Magnéli phase V5O9 (P-1)
functional: revTPSS
volume: 10.0 Å³ per atom
experimental value: volume = 10.00 Å³/atom (diffraction)

Zr3RhGa5 (P-62m)
functional: r2SCAN
mean Bader basin volume (Zr): 15.2 Å³
mean Bader basin volume (Rh): 20.0 Å³
mean Bader basin volume (Ga): 17.8 Å³

monoclinic FeAsO4 (P21/c)
functional: r2SCAN+U
distance to the next valence band of its spin: 0.00 eV

LiCl·H2O (Cmcm), native Cl interstitial
functional: HSE06
transition level above valence band (+1/0): 2.22 eV
transition level below conduction band (+1/0): 4.72 eV
transition level above valence band (0/-1): 2.89 eV
transition level below conduction band (0/-1): 4.05 eV

Ti2NbCo6Ni3 (R3m), -0.5% (11-20) biaxial strain
functional: r2SCAN
lattice constant a: 5.061 Å
lattice constant c: 18.35 Å
density: 8.755 g/cm³
mean distance to the nearest neighbour: 2.436 Å
shortest distance from Ti to its first shell of neighbours: 2.469 Å
longest distance from Ti to its first shell of neighbours: 2.595 Å

YHfGe (P4/nmm), neutral Y-on-Hf antisite, supercell size: 24 atoms
functional: r2SCAN+SOC
density of states within about 0.4 eV of the Fermi level: 0.695 states/eV per atom

WIrB4 (P-6m2)
functional: r2SCAN
states at Fermi level with spin-orbit coupling: 0.30 per eV per atom
cohesive energy with spin-orbit coupling: 6.69 eV/atom

Cs5Cd3F11 (P4/mmm)
functional: r2SCAN+rVV10
shear modulus: 19 GPa
Young's modulus: 51 GPa

YAg2O4 (C2/c)
functional: r2SCAN
elastic constant (C44): 43.9 GPa
elastic constant (C55): 61.3 GPa
elastic constant (C66): 54.5 GPa
elastic constant (C15): -23.7 GPa
elastic constant (C25): -0.1 GPa
elastic constant (C35): 9.7 GPa

Ta2C (Pbcn)
functional: r2SCAN
bulk modulus: 282 GPa

MnAlGe (Amm2)
functional: r2SCAN
electrons per atom (filled shells, Ge 4p): 2.8
band centre from the Fermi level (filled shells, Ge 4p): -3.96 eV

CdSnZn2Te4 (I-4), -1.5% uniaxial strain parallel to [001]
functional: PET-OMat-S (machine-learned potential)
lowest optical phonon at the zone centre (negative if imaginary): 37.21 cm⁻¹

CoAl3 (P4/mmm)
functional: HSE06
density of states within about 0.2 eV of the Fermi level: 0.305 states/eV per atom
mean Fermi velocity: 7.896 10⁵ m/s
elastic constant C11: 277.3 GPa
elastic constant C12: 55.47 GPa
elastic constant C13: 48.55 GPa
elastic constant C33: 172.8 GPa

SrY3Co (Pm-3m)
functional: r2SCAN
reflectance (450 nm): 56 %
reflectance (550 nm): 52 %
reflectance (633 nm): 56 %
reflectance (650 nm): 58 %

amorphous Sb41Se59
functional: r2SCAN+rVV10
remark: a learned potential made the glass
density: 5.229 g/cm³
Young's modulus: 19.857 GPa
mean coordination: 2.510
mean bond length: 2.648 Å
formation energy: -0.189 eV/atom

Mg2MnTi2S6 (C2/m)
functional: r2SCAN
electrons per atom (filled shells, Mn 3d): 5.3
band centre from the Fermi level (filled shells, Mn 3d): -3.40 eV
electrons per atom (filled shells, Ti 3d): 2.7
band centre from the Fermi level (filled shells, Ti 3d): -3.05 eV
electrons per atom (filled shells, S 3p): 5.0
band centre from the Fermi level (filled shells, S 3p): -4.08 eV